Simulation summary

Ag2BiO3 (Pnn2, No. 34) was studied in r2SCAN shifted to the HSE06 gap, where its zero-frequency electronic refractive index equals 2.73, its electronic part of the relative permittivity (εel) equals 7.47, its refractive index at a wavelength of 589 nm equals 2.98, its static electronic birefringence equals 0.131, its birefringence at 589 nm equals 0.743 and its photon energy at which the direct absorption coefficient reaches 1 μm⁻¹ equals 1.64 eV.

TlPO3 (Pnma, No. 62) was studied in r2SCAN+rVV10, where its formation enthalpy equals -2.00 eV/atom.

Zr2CoB6 (Pbam) was studied in r2SCAN (remark: metallic, and in good metals electrons carry most of the heat), where its bulk modulus divided by modulus of rigidity equals 1.18, its longitudinal speed of sound equals 9.11 km s⁻¹, its transverse speed of sound equals 5.74 km s⁻¹, its mean acoustic wave velocity equals 6.32 km s⁻¹, its characteristic Debye temperature Θ equals 894 K and its minimum lattice thermal conductivity equals 2.6 W/mK.

C2H7NaO4S2 (Pna21) was studied in r2SCAN with spin–orbit coupling, where its spin splitting ΔEVB equals 0.00 meV and its conduction band spin-splitting energy equals 0.00 meV.

When S2Br2 (Aea2) is measured, the volume is 30.02 Å³/atom (diffraction). S2Br2 (Aea2, No. 41) was studied in r2SCAN+rVV10, where its volume equals 28.6 Å^3/atom.

LaNi2GeP (I4mm, No. 107) was studied in r2SCAN, where its 4s orbital population per Ge atom (occupied states) equals 1.4, its germanium 4s band centre (filled states only, Fermi level at zero) equals -9.10 eV, its 4p orbital population per Ge atom (occupied states) equals 2.9, its germanium 4p band centre (filled states only, Fermi level at zero) equals -3.42 eV, its 3p orbital population per P atom (occupied states) equals 3.7 and its phosphorus 3p band centre (filled states only, Fermi level at zero) equals -4.38 eV.

Within r2SCAN+rVV10, ZrO2(100) (Pca21) with a KCl(100) (Fm-3m) overlayer is found to have a W_sep of 0.384 J m⁻², a shortest interatomic distance across the interface of 2.68 Å and an interfacial dipole of -1.48 eV.

Within the study of a defect (r2SCAN, against HSE06's band edges), Cd on Ag's site in delafossite AgScO2 (R-3m) is found to have a formation energy of the defect with the Fermi level at mid-gap, under growth conditions that favour it of 1.51 eV.